Computed values

| crystal | space group | system | functional | remark | result | measured |
|---|---|---|---|---|---|---|
| hcp K | - | - | DFT (PBEsol) | doubtful | mean linear thermal expansion coefficient at 300 K 59.04 10⁻⁶/K; thermal expansion coefficient across the c axis at 300 K 48.49 10⁻⁶/K; thermal expansion coefficient along the c axis at 300 K 80.12 10⁻⁶/K; mean Grüneisen parameter at 300 K 1.116; heat capacity at constant pressure at 300 K 26.84 J/(mol K); entropy at 298.15 K 61.43 J/(mol K) | K (Im-3m): linear thermal expansion coefficient = 84 10⁻⁶/K (273 to 373 K, mean linear), linear thermal expansion coefficient = 83 10⁻⁶/K (295 K), Grüneisen parameter = 1.34 (293 K, from expansion), standard entropy = 15.2 cal/(mol K) (298 K, heat capacity integration); K (bcc, Im-3m): linear thermal expansion coefficient = 83 10⁻⁶/K (293 K), heat capacity = 29.4 J/(mol K) (298 K) |
| trigonal BaSi2 | - | - | r2SCAN meta-GGA | - | mean linear thermal expansion coefficient at 300 K 10.42 10⁻⁶/K; mean Grüneisen parameter at 300 K 1.127; heat capacity at constant pressure at 300 K 69.48 J/(mol K); entropy at 298.15 K 93.63 J/(mol K) | BaSi2 (Pnma): linear thermal expansion coefficient = 8.4 10⁻⁶/K (300 to 1373 K) |
| RuRh3 | Pm-3m | - | DFT (PBEsol) | - | mean linear thermal expansion coefficient at 300 K 7.624 10⁻⁶/K; mean Grüneisen parameter at 300 K 2.366; heat capacity at constant pressure at 300 K 98.60 J/(mol K); entropy at 298.15 K 122.76 J/(mol K) | - |
| CsCl-type CsBr | - | - | DFT-LDA | - | mean linear thermal expansion coefficient at 300 K 37.32 10⁻⁶/K; mean Grüneisen parameter at 300 K 2.052; heat capacity at constant pressure at 300 K 52.82 J/(mol K); entropy at 298.15 K 108.34 J/(mol K) | linear thermal expansion coefficient = 47.2 10⁻⁶/K (300 K), Grüneisen parameter = 2 (CsCl structure, high-temperature limit), heat capacity = 51.76 J/(mol K) (298 K), standard entropy = 113.1 J/(mol K) (298.15 K, evaluated compilation) |
| Zr2AlB6 | R-3m | - | r2SCAN meta-GGA | - | mean linear thermal expansion coefficient at 300 K 6.569 10⁻⁶/K; mean Grüneisen parameter at 300 K 1.592; heat capacity at constant pressure at 300 K 147.24 J/(mol K); entropy at 298.15 K 114.21 J/(mol K) | - |
| Mg2AsN3 | Cmc2_1 | - | PET-OMAD-S (machine-learned potential) | - | mean linear thermal expansion coefficient at 300 K 4.199 10⁻⁶/K; mean Grüneisen parameter at 300 K 0.694; heat capacity at constant pressure at 300 K 105.66 J/(mol K); entropy at 298.15 K 89.40 J/(mol K) | - |
| zinc blende MgSe | - | - | r2SCAN meta-GGA | - | mean linear thermal expansion coefficient at 300 K 5.494 10⁻⁶/K; mean Grüneisen parameter at 300 K 0.573; heat capacity at constant pressure at 300 K 45.94 J/(mol K); entropy at 298.15 K 64.06 J/(mol K) | MgSe (phase not stated): standard entropy = 62.8 J/(mol K) (298 K); MgSe (rock salt, Fm-3m): heat capacity = 47.98 J/(mol K) (298 K) |
| zinc-blende AlAs | F-43m | at 1.5 GPa | DFT (PBEsol) | - | mean linear thermal expansion coefficient at 300 K 3.056 10⁻⁶/K; mean Grüneisen parameter at 300 K 0.445; heat capacity at constant pressure at 300 K 43.96 J/(mol K); entropy at 298.15 K 55.06 J/(mol K) | AlAs (F-43m) at ambient pressure: Grüneisen parameter = 0.66 (high-temperature value, thermal expansion), heat capacity = 46 J/(mol K) (single crystal), standard entropy = 60.25 J/(mol K) (298.15 K); AlAs (sphalerite, F-43m) at ambient pressure: linear thermal expansion coefficient = 5.2 10⁻⁶/K (300 to 1100 K, mean, from lattice parameter data) |
| MgCdSe2 | P-4m2 | - | PET-OMAD-S (machine-learned potential) | - | mean linear thermal expansion coefficient at 300 K 4.763 10⁻⁶/K; mean Grüneisen parameter at 300 K 0.482; heat capacity at constant pressure at 300 K 94.52 J/(mol K); entropy at 298.15 K 156.08 J/(mol K) | - |
| chalcopyrite AgGaSe2 | - | - | PET-OMAD-S (machine-learned potential) | - | mean linear thermal expansion coefficient at 300 K 7.134 10⁻⁶/K; mean Grüneisen parameter at 300 K 0.743; heat capacity at constant pressure at 300 K 95.80 J/(mol K); entropy at 298.15 K 165.04 J/(mol K) | linear thermal expansion coefficient = 6.5 10⁻⁶/K (chalcopyrite, 301 K, average over axes, X-ray powder diffraction), standard entropy = 159.6 J/(mol K) (298 K, EMF) |
| zinc blende CdSe | F-43m | - | DFT-LDA | - | mean linear thermal expansion coefficient at 300 K 3.042 10⁻⁶/K; mean Grüneisen parameter at 300 K 0.365; heat capacity at constant pressure at 300 K 48.02 J/(mol K); entropy at 298.15 K 84.40 J/(mol K) | CdSe (P63mc): linear thermal expansion coefficient = 3.8 10⁻⁶/K (300 K); CdSe (hexagonal, P63mc): standard entropy = 83.3 J/(mol K) (298 K); CdSe (wurtzite, P63mc): heat capacity = 49.6 J/(mol K) (298 K) |
| YSi | P2_1/m | - | r2SCAN meta-GGA | - | mean linear thermal expansion coefficient at 300 K 9.040 10⁻⁶/K; mean Grüneisen parameter at 300 K 1.436; heat capacity at constant pressure at 300 K 46.76 J/(mol K); entropy at 298.15 K 56.10 J/(mol K) | - |
| Mg8Sn3Ge | Pm-3m | - | PET-OMAD-S (machine-learned potential) | - | mean linear thermal expansion coefficient at 300 K 15.80 10⁻⁶/K; mean Grüneisen parameter at 300 K 1.233; heat capacity at constant pressure at 300 K 287.6 J/(mol K); entropy at 298.15 K 413.8 J/(mol K) | - |
| TiNb2Al9 | P-3m1 | - | DFT (PBEsol) | - | mean linear thermal expansion coefficient at 300 K 11.49 10⁻⁶/K; mean Grüneisen parameter at 300 K 1.776; heat capacity at constant pressure at 300 K 275.4 J/(mol K); entropy at 298.15 K 293.5 J/(mol K) | - |
| rock salt KCl | Fm-3m | - | PET-OMAD-S (machine-learned potential) | - | mean linear thermal expansion coefficient at 300 K 40.18 10⁻⁶/K; mean Grüneisen parameter at 300 K 1.633; heat capacity at constant pressure at 300 K 51.50 J/(mol K); entropy at 298.15 K 84.28 J/(mol K) | linear thermal expansion coefficient = 36.6 10⁻⁶/K (300 K), Grüneisen parameter = 1.6 (298 K, thermal expansion), heat capacity = 51.3 J/(mol K) (298.15 K, evaluated compilation), standard entropy = 19.73 cal/(mol K) (sylvite, 298 K) |
| VCr | Pm-3m | - | r2SCAN meta-GGA | - | mean linear thermal expansion coefficient at 300 K 7.049 10⁻⁶/K; mean Grüneisen parameter at 300 K 1.633; heat capacity at constant pressure at 300 K 45.94 J/(mol K); entropy at 298.15 K 47.12 J/(mol K) | - |
| Zr2SiGeO8 | I-4 | - | DFT (PBEsol) | - | mean linear thermal expansion coefficient at 300 K 4.438 10⁻⁶/K; mean Grüneisen parameter at 300 K 1.075; heat capacity at constant pressure at 300 K 209.3 J/(mol K); entropy at 298.15 K 176.0 J/(mol K) | - |
| rock salt HfN | - | - | PET-OMAD-S (machine-learned potential) | - | mean linear thermal expansion coefficient at 300 K 5.418 10⁻⁶/K; mean Grüneisen parameter at 300 K 1.501; heat capacity at constant pressure at 300 K 39.38 J/(mol K); entropy at 298.15 K 44.48 J/(mol K) | linear thermal expansion coefficient = 6.9 10⁻⁶/K (fcc), heat capacity = 40.4 J/(mol K), standard entropy = 45.66 J/(mol K) (298 K) |
| MgS | F-43m | - | r2SCAN meta-GGA | - | mean linear thermal expansion coefficient at 300 K 5.260 10⁻⁶/K; mean Grüneisen parameter at 300 K 0.602; heat capacity at constant pressure at 300 K 43.68 J/(mol K); entropy at 298.15 K 49.80 J/(mol K) | MgS (Fm-3m): heat capacity = 45.6 J/(mol K) (298 K), standard entropy = 50.33 J/(mol K) (298.15 K); MgS (cubic, Fm-3m): linear thermal expansion coefficient = 14.6 10⁻⁶/K |
| BaMg2As2 | C2/m | - | DFT (PBEsol) | - | mean linear thermal expansion coefficient at 300 K 12.90 10⁻⁶/K; mean Grüneisen parameter at 300 K 1.286; heat capacity at constant pressure at 300 K 119.30 J/(mol K); entropy at 298.15 K 172.05 J/(mol K) | - |
| Ga2BiSb | P-4m2 | - | r2SCAN meta-GGA | - | mean linear thermal expansion coefficient at 300 K 7.300 10⁻⁶/K; mean Grüneisen parameter at 300 K 0.794; heat capacity at constant pressure at 300 K 96.32 J/(mol K); entropy at 298.15 K 163.88 J/(mol K) | - |
| Al3As2N | Cmc2_1 | - | r2SCAN meta-GGA | - | mean linear thermal expansion coefficient at 300 K 3.972 10⁻⁶/K; mean Grüneisen parameter at 300 K 0.669; heat capacity at constant pressure at 300 K 120.84 J/(mol K); entropy at 298.15 K 126.66 J/(mol K) | - |
| face-centered cubic Pb | - | - | PET-OMAD-S (machine-learned potential) | - | mean linear thermal expansion coefficient at 300 K 31.66 10⁻⁶/K; mean Grüneisen parameter at 300 K 2.692; heat capacity at constant pressure at 300 K 26.75 J/(mol K); entropy at 298.15 K 65.16 J/(mol K) | linear thermal expansion coefficient = 29 10⁻⁶/K (fcc, 273 to 373 K), Grüneisen parameter = 2.6 (high-temperature harmonic limit, corrected to fixed volume, thermal expansion and bulk modulus), heat capacity = 26.9 J/(mol K) (at STP), standard entropy = 64.785 J/(mol K) (single crystal, 298.15 K) |
| VWN2 | P-62m | - | PET-OMAD-S (machine-learned potential) | - | mean linear thermal expansion coefficient at 300 K 5.227 10⁻⁶/K; mean Grüneisen parameter at 300 K 1.639; heat capacity at constant pressure at 300 K 74.12 J/(mol K); entropy at 298.15 K 62.40 J/(mol K) | - |
| Ni3PdSi8 | Pm-3m | - | r2SCAN meta-GGA | - | mean linear thermal expansion coefficient at 300 K 10.40 10⁻⁶/K; mean Grüneisen parameter at 300 K 1.800; heat capacity at constant pressure at 300 K 266.6 J/(mol K); entropy at 298.15 K 275.0 J/(mol K) | - |
| SrRu2P2 | I4/mmm | - | PET-OMAD-S (machine-learned potential) | - | mean linear thermal expansion coefficient at 300 K 9.996 10⁻⁶/K; mean Grüneisen parameter at 300 K 1.040; heat capacity at constant pressure at 300 K 111.80 J/(mol K); entropy at 298.15 K 139.40 J/(mol K) | - |
| Mo6SnGe | Pm-3 | - | DFT (PBEsol) | - | mean linear thermal expansion coefficient at 300 K 6.481 10⁻⁶/K; mean Grüneisen parameter at 300 K 1.886; heat capacity at constant pressure at 300 K 190.56 J/(mol K); entropy at 298.15 K 237.12 J/(mol K) | - |
| Nb6IrRh | Pm-3 | - | PET-OMAD-S (machine-learned potential) | - | mean linear thermal expansion coefficient at 300 K 6.880 10⁻⁶/K; mean Grüneisen parameter at 300 K 1.685; heat capacity at constant pressure at 300 K 193.60 J/(mol K); entropy at 298.15 K 288.56 J/(mol K) | - |
| chalcopyrite CuGaSe2 | I-42d | - | r2SCAN meta-GGA | - | mean linear thermal expansion coefficient at 300 K 8.975 10⁻⁶/K; mean Grüneisen parameter at 300 K 1.050; heat capacity at constant pressure at 300 K 95.28 J/(mol K); entropy at 298.15 K 144.40 J/(mol K) | linear thermal expansion coefficient = 5.2 10⁻⁶/K (along c, 295 K) |
| B1 HfC | - | - | r2SCAN meta-GGA | - | mean linear thermal expansion coefficient at 300 K 5.548 10⁻⁶/K; mean Grüneisen parameter at 300 K 1.677; heat capacity at constant pressure at 300 K 38.00 J/(mol K); entropy at 298.15 K 39.36 J/(mol K) | linear thermal expansion coefficient = 6.3 10⁻⁶/K (polycrystal, 298 to 1273 K), heat capacity = 38.2 J/(mol K), standard entropy = 40.1 J/(mol K) (298 K) |
| Cu3NbS2Te2 | Cmm2 | - | r2SCAN meta-GGA | - | mean linear thermal expansion coefficient at 300 K 13.52 10⁻⁶/K; mean Grüneisen parameter at 300 K 0.969; heat capacity at constant pressure at 300 K 187.92 J/(mol K); entropy at 298.15 K 276.96 J/(mol K) | - |
| ZrSc2Al9 | P-3m1 | - | r2SCAN meta-GGA | - | mean linear thermal expansion coefficient at 300 K 11.27 10⁻⁶/K; mean Grüneisen parameter at 300 K 1.560; heat capacity at constant pressure at 300 K 271.7 J/(mol K); entropy at 298.15 K 277.8 J/(mol K) | - |